Task: estimate the r2SCAN meta-GGA result for Ca2Ta2O7 [Cmc21].
Answer: per-atom electron population of the occupied Ta(5d) states 2.4, Ta 5d-band center vs. VBM (occupied states) -3.61 eV, per-atom electron population of the occupied O(2p) states 5.0 and O 2p-band center vs. VBM (occupied states) -2.13 eV

Q: What does r2SCAN meta-GGA give for ZnIn2 [I4/mcm]?
A: The G-modulus is 9.7 GPa, the tensile modulus is 27.4 GPa, the Poisson's ratio (μ) is 0.41, the D_calc is 7.39 g/cm³, the K is 49.2 GPa and the universal anisotropy index (5G_V/GR + KV/KR − 6) is 0.32.

Q: What does DD-RSH-CAM give for interstitial O in B1 OSr?
A: The (0/2-) transition level above the valence band is 4.32 eV and the (0/2-) transition level below the conduction band is 2.07 eV.

Q: What does r2SCAN meta-GGA give for the (210) surface plane of AsScTe [Pnma]?
A: The surface energy per unit area is 0.68 J/m^2.

Q: What does HSE06 hybrid DFT give for the (001) surface plane of O7Pb4Rb2 [P-1] (terminated by Pb over Pb and O, from the bulk band edges)?
A: The VBM depth below vacuum is 5.99 eV.

Task: estimate the HSE06+D3(BJ) result for AsSe2 [R-3m] (at the lattice parameters of SbSe2).
Answer: theoretical Eg 0.00 eV

Task: estimate the r2SCAN meta-GGA result for Zn2CrN3 [Cmc21].
Answer: K/G 2.56, vl 6.89 km/s, vt 3.49 km/s, Debye sound velocity vD 3.91 km/s, Debye temp. 519 K and minimum lattice thermal conductivity 1.5 W/(m·K)

Q: What does r²SCAN+rVV10 with HSE06 band edges give for interstitial P in AlIn7P8 [F-43m] (at the defect's most favorable μ limit)?
A: The ΔEf(q = +3) with the Fermi energy at the VBM is 1.83 eV, the ΔEf(q = +2) with the Fermi energy at the VBM is 1.95 eV, the ΔEf(q = +1) with the Fermi energy at the VBM is 2.19 eV, the ΔEf(q = 0) with the Fermi energy at the VBM is 2.53 eV and the ΔEf(q = -1) with the Fermi energy at the VBM is 3.86 eV.

Task: estimate the HSE06+SOC result for holes in Ba2HfSe2S2 [I4/mmm].
Answer: peak relaxation-time-normalized power factor at room temperature with S at least 100 μV K⁻¹ in absolute value 14 ×10¹⁰ W/(m K² s)

Q: What does r2SCAN meta-GGA give for Ga5RhZr [P4/mmm]?
A: The Zr 4d PDOS at EF (states/eV/Zr atom) is 0.59, the Rh 4d PDOS at EF (states/eV/Rh atom) is 0.27, the Ga 4s PDOS at EF (states/eV/Ga atom) is 0.062 and the Ga 4p PDOS at EF (states/eV/Ga atom) is 0.18.

Task: estimate the r²SCAN+rVV10 with HSE06 band edges result for the AlTaO4(010) [Pbcn]/FeF2(001) [P4_2/mnm] heterojunction.
Answer: valence band offset of the film with respect to the substrate -1.48 eV and conduction band offset of the film with respect to the substrate -0.209 eV

Task: estimate the GW (G₀W₀@r²SCAN) result for HfS3 [Cmcm].
Answer: theoretical smallest valence-to-conduction band separation at the same k-point 2.19 eV, quasiparticle weight at the valence band maximum 0.77, Z(CBM) 0.79, theoretical fundamental gap including spin–orbit effects 2.19 eV and theoretical min. direct gap (incl. SOC) 2.19 eV
Measurements on HfS3 (ZrSe3 type, P21/m) find an optical gap of 2.8 eV (optical absorption). Measurements on HfS3 (monoclinic ZrSe3-type, P21/m) find a smallest direct gap of 2.3 eV (nanostructure, UV-vis-NIR absorption).

Q: What does r²SCAN+rVV10 give for Te(10-10) [P3_121] covered by LiBr(100) [Fm-3m]?
A: The work of separation is 0.193 J/m^2, the closest atomic contact across the interface is 3.36 Å and the interface dipole barrier is -0.0540 eV.

Q: What does r²SCAN+D3(BJ) give for Pt5SSe8Te [P3m1]?
A: The atomic volume is 21.0 Å3/atom.

Task: estimate the r2SCAN meta-GGA result for As3Ba2Pt4Sn [P-4m2].
Answer: EFG tensor eigenvalue Vzz for Ba -2.61 ×10²¹ V/m², asymmetry parameter of the electric field gradient at Ba 0.45, magnitude of the Ba quadrupole coupling constant 14.9 MHz, highest Ba NQR frequency 7.69 MHz, EFG tensor eigenvalue Vzz for Sn -16.3 ×10²¹ V/m² and asymmetry parameter of the electric field gradient at Sn 0.00

Q: What does r2SCAN meta-GGA give for Ru2ZrSi [Cmcm]?
A: The Im ε_inter at ħω = 3 eV is 19 and the Im ε_inter at ħω = 5 eV is 12.

Task: estimate the r²SCAN+rVV10 result for Ba2S2SiTe2 [P-1].
Answer: net magnetic moment μ 0.00 μB/atom

Q: What does HSE06 hybrid DFT give for Pt2SeS [Fmmm] (-2.25% uniaxial strain along [100]) (remark: doubtful: two programs disagree under PBEsol)?
A: The theoretical Eg is 1.29 eV.

Task: estimate the r²SCAN+U result for AgCuFeO4 [C2/m].
Answer: atomic volume 11.7 Å3/atom

Q: What does MS-PBEl give for Co7Hf [P-6m2] (remark: doubtful: it includes the strain energy of another functional's geometry)?
A: The formation energy per atom is 0.00 eV/atom.

Task: estimate the DD-r²SCANH with spin-orbit coupling result for GeO4Ti [Cmmm].
Answer: difference between the lowest direct and fundamental band gaps (E_dir − Eg) in DD-r2SCANH 0.00 eV

Q: What does GGA-PBE give for zircon-type GdO4V?
A: The formation energy per atom is -3.02 eV/atom.

Task: estimate the r²SCAN+SOC result for 1T-TiSe2 [P-3m1] (remark: The undoped crystal's own electrons and holes change the coefficient by 10 μV/K or more up to 10²⁰ per cm³ at 300 K, up to 10²¹ at 600 K and up to 10²¹ at 900 K, and the second set's often at heavier doping and lower temperature too. Those values, of which some even have their sign reversed, hang on the overlap, and on giving electrons and holes the same relaxation time. r2SCAN can close a real gap. HSE06 gives these bands no gap).
Answer: intrinsic thermopower at room temperature with a scattering rate proportional to the density of states 24 uV/K, intrinsic thermopower at 600 K with a scattering rate proportional to the density of states 49 uV/K and intrinsic thermopower at 900 K with a scattering rate proportional to the density of states 55 uV/K

Q: What does r2SCAN meta-GGA give for GeP4SiZn2 [I-4] (300 K)?
A: The 3rd-order/2nd-order force ratio in percent for thermal displacements with classical statistics is 15, the Γ_4ph as a percentage of Γ_total for heat-carrying phonons is 6 and the coherence contribution to lattice thermal conductivity in percent is 0.00.